ZnTlAsO4 [P21] by r2SCAN meta-GGA => elastic shear modulus 17.3 GPa, tensile modulus 45.6 GPa, Poisson ratio (ν) 0.32, density 6.02 g/cc, B 41.5 GPa, universal elastic anisotropy (AU) 0.56
barium indium oxide Ba3In2O6 [I4/mmm] by HSE06 hybrid DFT => calculated E_gap 2.10 eV [experimental value: band gap = 2.8 eV (tetragonal, powder)]